* V9Mo [#12]: DFT (r2SCAN) EFG tensor eigenvalue Vzz for Mo 3.82 ×10²¹ V/m², (Vxx − Vyy)/Vzz at the Mo site 0.13, magnitude of CQ(Mo) 2.03 MHz, Mo NQR frequency ν_NQR (highest line) 0.607 MHz
* magnesium tetraboride [#62]: DFT-PBEsol formation energy from the elements -0.1 eV per atom; vs lab value: formation enthalpy = -71.93 kJ/mol (calorimetry)
* Y2MgCo [P4/mmm]: DFT (r2SCAN) magnetisation μ0M 0.13 T, spin polarization at the Fermi level 73 %
* rhombohedral BiFeO3 [R3c]: LAK formation energy from the elements -1.6 eV per atom
* diamond cubic silicon [#227], complex formed by Li at an interstitial site and an Au substitutional (Li_{i}–Au_{Si}): hybrid DFT (HSE06) (remark: shallow levels aren't counted) maximum stable charge 1 e, lowest stable charge state -2 e
* La3NbO7 [C2221]: hybrid DFT (HSE06) calculated band gap 4.5 eV; vs lab value: La3NbO7 (phase not stated): band gap = 3.9 eV (powder)
* Ba2CaSnTe4 [P2/m]: r2SCAN+rVV10 shifted to the HSE06 gap long-wavelength index of refraction 2.78, high-frequency relative permittivity 7.75, RI at 589 nm 3.21, double refraction at long wavelengths 0.068, birefringence (λ = 589 nm) 0.149, lowest photon energy with direct absorption coefficient α_dir ≥ 1 μm⁻¹ 2.47 eV
* CsCuS [#63]: r2SCAN+rVV10 calculated band gap 1.7 eV
* CoGa3 [#136]: RPBE spin moment at the Co site 0.00 μ_B
* Ba7Mn(BO3)6 [R-3]: r2SCAN+U EFG tensor eigenvalue Vzz for Mn 1.39 ×10²¹ V/m², (Vxx − Vyy)/Vzz at the Mn site 0.00, magnitude of CQ(Mn) 11.1 MHz, Mn NQR frequency ν_NQR (highest line) 3.32 MHz, EFG tensor eigenvalue Vzz for B 2.54 ×10²¹ V/m², (Vxx − Vyy)/Vzz at the B site 0.38
* HoNiSb [#216], holes in the valence band: r2SCAN with spin–orbit coupling (remark: The undoped crystal's own electrons and holes change the coefficient by 10 μV/K or more up to 10¹⁹ per cm³ at 600 K and up to 10²⁰ at 900 K, and the second set's often at heavier doping and lower temperature too. Those values hang on the gap, and on giving electrons and holes the same relaxation time. In the DFT code and without spin-orbit coupling, HSE06 gives these bands a gap of 0.44 eV) thermopower at 600 K for a doping level of 1e+18 cm⁻³ 129 μV/K, thermopower at 600 K for a doping level of 1e+19 cm⁻³ 326 μV/K, thermopower at 600 K for a doping level of 1e+20 cm⁻³ 194 μV/K, thermopower at 600 K for a doping level of 1e+21 cm⁻³ 64 μV/K
* Ni3AuSe [#221]: hybrid DFT (HSE06) density of states within about 0.2 eV of the Fermi energy 0.287 states/eV per atom
* BaLu2O4 [Fd-3m], (311) surface, ending in half a plane of Lu over 2 O, from the bulk band edges: hybrid DFT (HSE06) CBM depth below vacuum 0.5 eV
* Li8Ga [#139]: PET-OMat-S (machine-learned potential) (remark: doubtful: it relaxed to a cell whose proportions differ from the given one's by over 8%) formation energy from the elements -0.1 eV per atom
* TaRuRhGa [I-4m2]: DFT (r2SCAN) C11 345 GPa, C12 200 GPa, C13 197 GPa, C33 367 GPa, C44 116 GPa, C66 162 GPa
* CuSbF5 [C2/c]: r2SCAN+rVV10 E above hull 44 meV atom⁻¹, crystal binding energy relative to isolated atoms 3.81 eV per atom, crystal density 4.72 g/cm³, ΔEf with SOC -2.179 eV per atom